Simulation summary

amorphous As27Sb23Se50 was studied in r2SCAN+rVV10 (remark: a learned potential made the glass), where its ion-clamped dielectric constant equals 11.0 and its ε_static equals 23.7. Within r2SCAN with spin–orbit coupling, BaCaMgBi2 (#36) (remark: The undoped crystal's own electrons and holes change the coefficient by 10 μV/K or more up to 10¹⁸ per cm³ at 300 K, up to 10¹⁹ at 600 K and up to 10²⁰ at 900 K, and the second set's often at heavier doping and lower temperature too. Those values, of which some even have their sign reversed, hang on the gap, and on giving electrons and holes the same relaxation time. r2SCAN usually makes a gap too narrow. HSE06 gives these bands a gap of 0.11 eV) is found to have an undoped electrical conductivity over relaxation time at 300 K of 0.23 ×10¹⁸ per Ω m s, an undoped electrical conductivity over relaxation time at 600 K of 1.1 ×10¹⁸ per Ω m s and an undoped electrical conductivity over relaxation time at 900 K of 2.4 ×10¹⁸ per Ω m s. Within r2SCAN, Cu12Ge3Si (#123) is found to have a V/N of 12.2 Å³ per atom. Within r2SCAN with spin–orbit coupling, AgTaS3 (#63) (remark: The undoped crystal's own electrons and holes change the coefficient by 10 μV/K or more up to 10¹⁹ per cm³ at 300 K, up to 10²⁰ at 600 K and up to 10²⁰ at 900 K, and the second set's often at heavier doping and lower temperature too. Those values hang on the gap, and on giving electrons and holes the same relaxation time. r2SCAN usually makes a gap too narrow. HSE06 gives these bands a gap of 0.41 eV) is found to have an intrinsic Seebeck coefficient along the c axis at 300 K of 85 μV/K, an intrinsic Seebeck coefficient along the c axis at 600 K of 80 μV/K and an intrinsic Seebeck coefficient along the c axis at 900 K of 80 μV/K. Within r2SCAN, Tb2MnGa6 (#225) is found to have an orbital-resolved DOS at E_F for Tb 5d (eV⁻¹ per Tb atom) of 0.35, an orbital-resolved DOS at E_F for Mn 3d (eV⁻¹ per Mn atom) of 0.38, an orbital-resolved DOS at E_F for Ga 4s (eV⁻¹ per Ga atom) of 0.022 and an orbital-resolved DOS at E_F for Ga 4p (eV⁻¹ per Ga atom) of 0.15. NbVCo2Ge2 (Pm) was studied in r2SCAN, where its mean atoms-in-molecules (AIM) charge on Nb equals 1.28 e, its mean atoms-in-molecules (AIM) charge on V equals 1.16 e, its mean atoms-in-molecules (AIM) charge on Co equals -0.83 e and its mean atoms-in-molecules (AIM) charge on Ge equals -0.39 e. Within r2SCAN+rVV10, PbSnTe2 (#123) is found to have a V/N of 33.0 Å³ per atom. Within r2SCAN+rVV10 shifted to the HSE06 gap, Rb2Sr2NpS6 (#12) is found to have a n(589 nm) at 31° from c of 2.53, a n(589 nm) at 46° from the b axis of 2.80 and a principal refractive index at 589 nm (40° from a) of 3.14. Within r2SCAN, Cs3GaSn4 (#59) is found to have an intraband plasma frequency of 2.12 eV, a root-mean-square Fermi velocity of 4.32 ×10⁵ m/s, a ρ_0 × λ of 51.2 ×10⁻¹⁶ Ω m², a lowest free-carrier plasma energy of 0.50 eV, a largest principal plasma frequency of 3.28 eV and a ρλ product along the best axis of 20.8 ×10⁻¹⁶ Ω m². Within r2SCAN, Cu4AgAl3 (#51) is found to have a calculated band-gap energy of 0.00 eV. Within r2SCAN, Sr2Pd4GeAs3 (#115) is found to have a V/N of 19.9 Å³ per atom. Measurements on GaMo4S8 (F-43m) find a volume of 17.77 Å³/atom (diffraction). cubic GaMo4S8 was studied in AM05, where its V/N equals 17.4 Å³ per atom.